We ran r2SCAN on orthorhombic ZnRu4P2 in Pnma and found that its states at the Fermi level per eV per atom of its element (Ru 4d) is 0.27, its states at the Fermi level per eV per atom of its element (Zn 3d) is 0.002 and its states at the Fermi level per eV per atom of its element (P 3p) is 0.024.

We ran HSE06 on monoclinic BaAt2·2H2O in C2/c and found that its computed band gap is 3.53 eV.

We ran r2SCAN on LiZn2Ge in F-43m and found that its energy of formation is -0.03 eV per atom.

We ran r2SCAN on cubic Ag3AsS4 in P-43n and found that its volume is 21.6 Å³ per atom. Experiment gives Ag3AsS4 (Pmn21) a volume of 22.33 Å³/atom (diffraction).

When CdPb2O2At2 in C2/m is calculated with r²SCAN+rVV10, the electron mass (along b) is 0.29 m_e, the electron mass (at 12° from a) is 0.40 m_e and the electron mass (at 12° from the normal to the ab plane) is 1.3 m_e.

When rhombohedral WNbLiO6 in R3 is calculated with HSE06, the computed least direct gap is 4.48 eV and the computed band gap with spin-orbit coupling is 4.32 eV.

When güggenite (Cu2MgO3) (under +4.5% shear between [100] and [001]) is calculated with AM05, the density of states within about 0.4 eV of the Fermi level is 0.371 states/eV per atom, the energy relative to the unstrained cell is 3.494 meV/atom and the shear stress is 2.523 GPa.

We ran SevenNet-0+D3(BJ) (machine-learned potential) on monoclinic CdMgSeTe in Cc and found that its energy of formation is -0.75 eV per atom.

We ran r2SCAN on tetragonal SnRh2SrAs in P4/nmm and found that its electrons per atom (filled shells, Rh 4d) is 8.5, its band centre from the Fermi level (filled shells, Rh 4d) is -2.59 eV, its electrons per atom (filled shells, Sn 5s) is 1.4, its band centre from the Fermi level (filled shells, Sn 5s) is -7.92 eV, its electrons per atom (filled shells, Sn 5p) is 2.8 and its band centre from the Fermi level (filled shells, Sn 5p) is -3.38 eV.

When monoclinic PtMnS4 in C2/m is calculated with PBEsol+DMFT, the largest lasting moment of a d shell in the paramagnet is 3.271 μB and the largest instantaneous moment of a d shell is 3.491 μB.

When Zn2SiTe4 in I-42m (at 600 K) is calculated with r²SCAN+rVV10, the lattice thermal conductivity is 2.5 W/(m K), the isotopically pure lattice thermal conductivity is 2.6 W/(m K), the lattice thermal conductivity in 100 nm grains is 1.6 W/(m K), the lattice thermal diffusivity is 1.9 mm²/s, the isochoric heat capacity is 1.37 MJ/(m³ K) and the heat capacity weighted anharmonic linewidth percent of frequency is 2.6.

When rhombohedral Zn4RbAs3 in R-3m is calculated with r²SCAN+SOC, the valence spin splitting is 0.00 meV, the valence spin splitting coefficient α is 0.00 eV Å, the conduction spin splitting is 0.00 meV and the conduction spin splitting coefficient α is 0.00 eV Å.

When KPd2O3 in R-3m (at 600 K) is calculated with r2SCAN, the frequency below which heat is carried in 100 nm grains (50%) is 93 cm-1 and the frequency below which heat is carried in 100 nm grains (90%) is 279 cm-1.

We ran PET-OMat-S (machine-learned potential) on orthorhombic In2Se in Cmcm (lattice fixed to that of In2Te) (remark: without LO-TO splitting) and found that its top optical phonon is 102 cm⁻¹.

When La3Ni2Cu3 in Cmcm is calculated with r2SCAN, the density is 7.11 g/cm³, the energy above competing phases is 7 meV/atom, the cohesive energy is 4.32 eV/atom and the states at Fermi level is 0.67 per eV per atom.

We ran r²SCAN+U+rVV10 on monoclinic CoRb2Cl5 in P2/m and found that its hole mass (along c) is 0.99 m_e and its hole mass (along b) is 1.0 m_e.